{"compound": "Hf₂Zr₇N₁₀", "space_group": "R3̄m", "method": "DFT (r2SCAN)", "shear modulus [GPa]": 115, "Young's modulus [GPa]": 298}
{"compound": "ZrNi2", "space_group": "Cmcm", "method": "DFT (r2SCAN)", "shear modulus [GPa]": 50.9, "Young's modulus [GPa]": 139, "Poisson coefficient": 0.37, "density ρ [g/cm³]": 8.16, "B [GPa]": 175, "universal anisotropy index A^U": 2.3}
{"compound": "ordered TaGa₁.₅Al₁.₅", "space_group": "P4̄m2", "method": "DFT (r2SCAN)", "shear modulus [GPa]": 108, "Young's modulus [GPa]": 259, "Poisson coefficient": 0.20, "density ρ [g/cm³]": 8.69, "B [GPa]": 145, "universal anisotropy index A^U": 0.23}
{"compound": "CsCl-type YAg", "experiment": "bulk modulus 70.1 GPa (single crystal, from measured single-crystal elastic constants)", "method": "DFT (r2SCAN)", "shear modulus [GPa]": 30.5, "Young's modulus [GPa]": 80.2, "Poisson coefficient": 0.32, "density ρ [g/cm³]": 6.86, "B [GPa]": 72.5, "universal anisotropy index A^U": 0.12}